DFT results

orthorhombic La$_5$Ge$_2$Sb$_2$ (Cmce) was studied in r²SCAN+rVV10, where its nearest neighbours (La–Ge) equals 3.12 Å and its nearest neighbours (La–Sb) equals 3.26 Å.
Within r2SCAN meta-GGA, hexagonal ErPdAl (P$\bar{6}$2m) is found to have a mean Bader basin volume (Er) of 15.9 Å³, a mean Bader basin volume (Pd) of 28.1 Å³ and a mean Bader basin volume (Al) of 13.9 Å³.
Experimentally, NiF2 (P42/mnm) has a bulk modulus of 119 GPa. Within r²SCAN+U, rutile-type nickel difluoride is found to have a gap slope with pressure of 3.8 meV/GPa, a computed gap slope with log volume of -0.47 eV, a computed least direct gap slope with log volume of -0.46 eV, a log moment slope with log volume of 0.05 and a hydrostatic bulk modulus of 124 GPa.
Within r2SCAN meta-GGA, monoclinic BaMg$_2$Si$_2$O$_7$ (C2/c) (T = 600 K) is found to have a lattice thermal conductivity of 1.4 W/(m K), an isotopically pure lattice thermal conductivity of 1.4 W/(m K), a lattice thermal conductivity in 100 nm grains of 1.3 W/(m K), a lattice thermal diffusivity of 0.50 mm²/s, an isochoric heat capacity of 2.78 MJ/(m³ K) and a heat capacity weighted anharmonic linewidth percent of frequency of 7.9.
Al2TeSe2 (I41md) (at 300 K) was studied in r²SCAN+rVV10, where its frequency below which heat is carried (50%) equals 26 cm-1 and its frequency below which heat is carried (90%) equals 105 cm-1.
CaMg2S3 (P-3m1) was studied in GW (G0W0@r²SCAN), where its computed least direct gap equals 5.47 eV, its quasiparticle weight at valence top equals 0.79 and its quasiparticle weight at conduction bottom equals 0.82.
Experimentally, ZrPdSi (Pnma) has a = 6.59, b = 3.89, c = 7.57 Å (quoted from experiment, on the paper's own axes). ZrPdSi (Pnma) (at 6 GPa) was studied in r2SCAN meta-GGA, where its lattice constant a equals 6.557 Å, its lattice constant b equals 3.857 Å, its lattice constant c equals 7.538 Å, its density equals 7.865 g/cm³, its mean distance to the nearest neighbour equals 2.550 Å and its shortest distance from Si to its first shell of neighbours equals 2.460 Å.
monoclinic CoNb$_2$Se$_6$ (C2/m) was studied in r²SCAN+rVV10, where its mean Bader basin volume (Co) equals 13.2 Å³, its mean Bader basin volume (Nb) equals 13.1 Å³ and its mean Bader basin volume (Se) equals 26.2 Å³.
Within r2SCAN meta-GGA, tetragonal Nb$_3$Mn$_4$Al (P4/mmm) is found to have a plasma frequency of 3.01 eV, a rms Fermi velocity of 3.60 ×10⁵ m/s, a resistivity times mean free path of 21.8 ×10⁻¹⁶ Ω m², a lowest plasma frequency of 0.80 eV, a highest plasma frequency of 3.64 eV and a resistivity times mean free path along best axis of 15.0 ×10⁻¹⁶ Ω m².
orthorhombic Mn$_3$Co$_4$Al (Cmcm) was studied in DFT (PBEsol), where its volume equals 11.1 Å³ per atom.
monoclinic TiFe$_2$Pt$_8$ (C2/m) was studied in r2SCAN meta-GGA, where its net magnetic moment equals 0.71 μB per atom.
Y on the C site in 4H-carborundum (Wyckoff site 2a, x = 0, y = 0, z = 0.19) was studied in HSE06 hybrid DFT (remark: further charges may be stable), where its transition level above valence band (+3/+2) equals 1.22 eV, its transition level below conduction band (+3/+2) equals 1.93 eV, its transition level above valence band (+2/+1) equals 1.95 eV, its transition level below conduction band (+2/+1) equals 1.19 eV, its transition level above valence band (+1/-1) equals 2.56 eV and its transition level below conduction band (+1/-1) equals 0.58 eV.
Within r2SCAN meta-GGA, Gd4GeO8 (Pnma) (at 300 K) is found to have a median free path (heat carriers) of 16 nm, a median speed (heat carriers) of 2.2 km/s and a median lifetime (heat carriers) of 7.4 ps.
Within r2SCAN meta-GGA, Ti2Co2IrPtAl2 (P-4m2) is found to have a site moments (Ir) of 0.08 μB and a site moments (Pt) of -0.04 μB.
Na2S4O6·2H2O (C2) was studied in r2SCAN meta-GGA, where its static dielectric constant equals 4.9.
Within r²SCAN with HSE06 band edges, a vacant O site in hexagonal Cu$_3$Ta$_7$O$_{19}$ (P6$_3$/m) (Wyckoff 4e, x = 0, y = 0, z = 0.16) (remark: further charges may be stable) is found to have a zero phonon line (hole capture at charge +1) of 1.50 eV, a relaxation energy (hole capture at charge +1) of 0.90 eV, a mean phonon energy (hole capture at charge +1) of 51 meV, a lower bound on the Huang Rhys factor (hole capture at charge +1) of 17.6, a classical barrier to nonradiative capture (hole capture at charge +1) of 0.10 eV and an emission peak if radiative (hole capture at charge +1) of 0.60 eV.
Within DFT-LDA, monoclinic Y$_2$AlGaN$_4$ (C2/m) (remark: doubtful: it includes the strain energy of another functional's geometry) is found to have a formation energy of -1.37 eV per atom.
monoclinic V$_4$Ru$_5$Ir (C2/m) was studied in r2SCAN meta-GGA, where its volume equals 13.5 Å³ per atom.
rhombohedral zirconium nitride bromide (R$\bar{3}$m) was studied in DFT-LDA, where its lowest optical phonon at the zone centre (negative if imaginary) equals 87.31 cm⁻¹.
Within r²SCAN+rVV10, tetragonal Ag$_3$SnTe$_4$ (I$\bar{4}$2m) is found to have a nearest neighbours (Ag–Te) of 2.74 Å and a nearest neighbours (Sn–Te) of 2.78 Å.
LaCoNiGa5 (Imm2) was studied in DFT (PBEsol), where its formation energy equals -0.53 eV per atom.
Within r2SCAN meta-GGA, Pt4Cu (R-3m) is found to have a states at Fermi level with spin-orbit coupling of 1.08 per eV per atom and a cohesive energy with spin-orbit coupling of 4.96 eV/atom.
Within r2SCAN meta-GGA, tetragonal SrCaZn (P4/mmm) is found to have a formation energy of -0.14 eV per atom.
Experiment gives YbS (Fm-3m) a formation enthalpy of -97.9 kcal/mol (298 K). Within vdW-DF2, rock-salt ytterbium(II) sulfide (Fm$\bar{3}$m) is found to have a formation energy of -2.21 eV per atom.
orthorhombic WMo$_2$NiB$_3$ (Cmcm) was studied in r2SCAN meta-GGA (remark: metallic, and in good metals electrons carry most of the heat), where its bulk over shear modulus equals 1.60, its longitudinal sound speed equals 7.47 km/s, its transverse sound speed equals 4.36 km/s, its mean sound speed equals 4.84 km/s, its Debye temperature equals 663 K and its minimum lattice thermal conductivity equals 1.9 W/(m K).
H at an interstitial site in orthorhombic dimagnesium tricarbide (Pnnm) (growth conditions most conducive to defect formation) was studied in r²SCAN with HSE06 band edges, where its formation energy with Fermi level in mid gap equals 1.51 eV.
Within r2SCAN meta-GGA, tetragonal MgMnRh$_4$Ga$_2$ (P4/mmm) is found to have a resistivity times mean free path along worst axis of 16.8 ×10⁻¹⁶ Ω m².
rhombohedral Sr$_2$BN$_2$Br (R$\bar{3}$m) was studied in r²SCAN shifted to the HSE06 gap, where its refractive index at long wavelengths equals 1.85, its electronic permittivity equals 3.41, its refractive index at 589 nm equals 1.89, its birefringence at long wavelengths equals 0.119, its birefringence at 589 nm equals 0.133 and its Abbe number equals 30.
Within r²SCAN with HSE06 band edges, Li on the Be site in tetragonal HgBeS$_2$ (I$\bar{4}$2d) (growth conditions most conducive to defect formation) (remark: further charges may be stable) is found to have a formation energy with Fermi level in mid gap of 0.24 eV.
Li at an interstitial site in rhombohedral calcium carbodiimide (R$\bar{3}$m) (growth conditions most conducive to defect formation) was studied in r²SCAN with HSE06 band edges (remark: further charges may be stable), where its formation energy with Fermi level at valence band top (charge +1) equals -2.33 eV.
Within r²SCAN+rVV10, a random alloy of Sn0.111Hf0.889Se2 (P-3m1) is found to have a formation energy of -1.41 eV per atom.
Within DFT (PBEsol), rhombohedral Li$_3$CuCl$_4$ (R3m) is found to have an elastic Debye temperature of 237.0 K.